Computed values

## B2 YAl
DFT (PBEsol) results
volume per atom: 22.6 Å3/atom

## Li3SmBi2 (P-3m1), holes
r²SCAN + spin-orbit coupling results
remark: The undoped crystal's own electrons and holes change the coefficient by 10 μV/K or more up to 10²⁰ per cm³ at 300 K, up to 10²⁰ at 600 K and up to 10²⁰ at 900 K, and the second set's often at heavier doping and lower temperature too. Those values, of which some even have their sign reversed, hang on the overlap, and on giving electrons and holes the same relaxation time. r2SCAN can close a real gap. In the DFT code and without spin-orbit coupling, HSE06 gives these bands no gap
Seebeck coefficient α for a doping density of 1e+18/cm³ at 300 K: -14 μV K⁻¹
Seebeck coefficient α for a doping density of 1e+19/cm³ at 300 K: -13 μV K⁻¹
Seebeck coefficient α for a doping density of 1e+20/cm³ at 300 K: -8 μV K⁻¹
Seebeck coefficient α for a doping density of 1e+21/cm³ at 300 K: 16 μV K⁻¹

## PbZrP2O8 (P-3m1)
hybrid DFT (HSE06) results
density: 4.690 g/cc
mean nearest-neighbor separation: 1.677 angstrom
lattice constant a: 5.255 angstrom
lattice parameter c: 7.230 angstrom
average nearest-neighbor distance at the 12-coordinate Pb site: 2.927 angstrom

## film of ZrSiO4(100) on BaF2(110)
r²SCAN+rVV10 results
work per unit area to separate the interface into two free surfaces: 1.01 J m-2
shortest film–substrate distance: 2.07 angstrom
interface dipole (ID): 2.28 eV

## Mg3Pd12Cu intermetallic (P4/mmm, no. 123)
DFT (r2SCAN) results
reflectivity for light of wavelength 450 nm: 61 %
reflectivity for light of wavelength 550 nm: 59 %
reflectivity for light of wavelength 633 nm: 63 %
reflectivity for light of wavelength 650 nm: 64 %

## C14H10N4O6Zn (P-1, no. 2)
r²SCAN+rVV10 results
mean Bader charge on zinc atoms: 1.39 e
mean Bader charge on carbon atoms: 0.57 e
mean Bader charge on oxygen atoms: -1.26 e
mean Bader charge on nitrogen atoms: -1.29 e
mean Bader charge on hydrogen atoms: 0.34 e

## NbPSe (Immm, no. 71)
hybrid DFT (HSE06) results
theoretical band-gap energy: 0.00 eV

## Hf2ZrS2Se4 (C2/m), -3% biaxial strain in the (001) plane
HSE06+D3(BJ) results
theoretical band-gap energy: 0.53 eV

## Pt7SnSb2 (platinum tin antimonide) (I4/mmm, no. 139)
DFT (r2SCAN) results
volume per atom: 18.1 Å3/atom

## Sr3Fe2WO9 (strontium iron tungsten oxide) (C2/m, no. 12)
r²SCAN+U results
mean Bader charge on strontium atoms: 1.63 e
mean Bader charge on iron atoms: 1.91 e
mean Bader charge on tungsten atoms: 3.18 e
mean Bader charge on oxygen atoms: -1.32 e

## Y2Se2S (Cmcm, no. 63), absolute temperature 600 K
DFT (r2SCAN) results
frequency at 50% cumulative lattice thermal conductivity for 100 nm grains: 88 1/cm
frequency at 90% cumulative lattice thermal conductivity for 100 nm grains: 225 1/cm

## Pb5Si2C (P3m1, no. 156)
DFT (PBEsol) results
enthalpy of formation: 0.58 eV/atom

## K4GeSe4 (P-43n, no. 218), bromine on the selenium site, on the 24i (0.1, 0.35, 0.61) site
r²SCAN+rVV10 with HSE06 band edges results
number of unpaired electrons per defect of charge +1: 0.00
number of unpaired electrons per defect of charge 0: 1
number of unpaired electrons per defect of charge -1: 0.00

## FeCoAl2 intermetallic (P4/mmm, no. 123)
DFT (r2SCAN) results
unscreened Drude plasma energy: 4.61 eV
unscreened plasma energy (minimum over polarisation directions): 4.34 eV
opaque-surface solar absorptance α_sol: 47 %
T_lum (film thickness 10 nm): 32 %
interband ε_2 averaged over 800–2500 nm: 20

## Sc2HfRh intermetallic (P4/mmm, no. 123)
DFT (r2SCAN) results
volume per atom: 19.9 Å3/atom

## 2H-MoSe2, niobium on the molybdenum site
r²SCAN+rVV10 with HSE06 band edges results
remark: The perfect crystal gains by a distortion that a defect or a carrier set off in another calculation, so it is probably unstable at 0 K, and these numbers are for the undistorted form
(0/1-) acceptor level above the valence band: 0.09 eV
(0/1-) acceptor level below the conduction band: 1.39 eV

## Cu2SiTe4 (I-42m, no. 121)
r²SCAN+rVV10 results
⟨V_Bader⟩(Cu): 16.1 Å3
⟨V_Bader⟩(Si): 17.0 Å3
⟨V_Bader⟩(Te): 34.9 Å3

## SrMgGa3 intermetallic (I-4m2, no. 119)
DFT (r2SCAN) results
remark: metallic, and in good metals electrons carry most of the heat
ratio of bulk modulus to shear modulus: 1.26
speed of longitudinal sound waves: 4.69 km s⁻¹
transverse acoustic velocity: 2.91 km s⁻¹
average elastic wave velocity v_m: 3.21 km s⁻¹
Θ_D: 341 K
κ_min: 0.75 W m-1 K-1

## MgV2O2F6 (P1, no. 1)
r²SCAN+U results
elastic constant C24: 0.6 GPa
elastic constant C25: 5.2 GPa
elastic constant C26: -14.0 GPa
elastic constant C34: -0.7 GPa
elastic constant C35: -1.2 GPa
elastic constant C36: 5.7 GPa

## Ni4AlGe3 (nickel aluminum germanide) (Cm, no. 8)
PBEsol+DMFT at 600 K with a fixed double counting, paramagnetic results
band gap of the paramagnetic state from DMFT: 0.0 eV
mass renormalisation factor within DMFT: 1.22
linear specific-heat coefficient γ (DMFT, per f.u.): 10.1 mJ/(mol K²)
largest DMFT instantaneous on-site magnetic moment (z component): 0.99 μ_B
maximum persistent local moment μ_loc (one Cartesian component, paramagnetic DMFT): 0.05 μ_B

## ScMnSb2 (P4/nmm)
DFT (r2SCAN) results
remark: metallic, and in good metals electrons carry most of the heat
ratio of bulk modulus to shear modulus: 1.75
speed of longitudinal sound waves: 4.34 km s⁻¹
transverse acoustic velocity: 2.47 km s⁻¹
average elastic wave velocity v_m: 2.75 km s⁻¹
Θ_D: 290 K
κ_min: 0.65 W m-1 K-1

## KZnSb (potassium zinc antimonide) (P63/mmc, no. 194)
DFT (r2SCAN) results
theoretical band-gap energy: 1.02 eV

## MnCu7 intermetallic (Fm-3m, no. 225), dilute La impurity
DFT (r2SCAN) results
remark: it replaces Cu
solution enthalpy at the solid solubility limit: 3.00 eV
change in volume on solute incorporation: 24.8 Å³ per solute atom

## cubic TiS2, +4.5% shear, axes [110] and [001]
DFT (r2SCAN) results
lowest optical-branch frequency at the BZ center (negative for an imaginary mode): -75.14 1/cm

## AgBiOSe (Pca21)
r²SCAN shifted to the HSE06 gap results
theoretical absorption onset relative to the band gap: 0.40 eV
E_onset (direct absorption, α = 10/μm): 2.34 eV
direct optical absorption coefficient α at λ = 589 nm: 2.8 per μm
ideal solar cell efficiency η (thickness L = 0.5 μm, direct absorption): 19.4 %

## V6O5F19 (P1, no. 1)
hybrid DFT (HSE06) results
theoretical band-gap energy: 3.53 eV

## Nd(0001)/Cu2ZnGeS4(110) Schottky contact
r²SCAN+rVV10 with HSE06 band edges results
remark: this method failed a lab check: a barrier's change between two metals on one substrate; 4f levels left out
electron barrier height: 0.64 eV
hole barrier height: 1.02 eV

## Sc2InYN4 (scandium indium yttrium nitride) (R-3m, no. 166)
DFT (PBEsol) results
lowest optical-branch frequency at the BZ center (negative for an imaginary mode): 95.74 1/cm
average high-frequency dielectric constant: 10.24
linear CTE α_avg (300 K): 8.898 ppm/K
linear thermal expansion coefficient perpendicular to the c axis at 300 K: 8.993 ppm/K
linear thermal expansion coefficient parallel to the c axis at 300 K: 8.709 ppm/K
Grüneisen parameter at 300 K: 1.887

## In2PSb (P3m1, no. 156), silicon on the phosphorus site, 1 out of 9
hybrid DFT (HSE06) results
D(E) averaged from about 0.4 eV below to about 0.4 eV above E_F: 0.123 states/eV per atom

## chalcopyrite AgAlSe2
DD-RSH-CAM results
theoretical largest energy gap near the Fermi level: 2.814 eV
theoretical energy separation between the highest filled and lowest empty states: 2.814 eV
expt.: band gap 2.5 eV

## CdBe2Se3 (cadmium beryllium selenide) (Fdd2, no. 43), sodium on the cadmium site
the study of a defect (r²SCAN, against HSE06's band edges, with one trapped carrier's self-interaction removed) results
energy of formation of the defect with the Fermi energy at the gap centre, in the growth limit that favours it: 0.02 eV
defect formation energy E_f (most stable site, E_F at mid-gap, growth conditions favoring the defect): 0.02 eV

## MgCd4S5 (magnesium cadmium sulfide) (I-4m2, no. 119)
DFT (PBEsol) results
remark: without LO-TO splitting
ω_max(Γ): 357 1/cm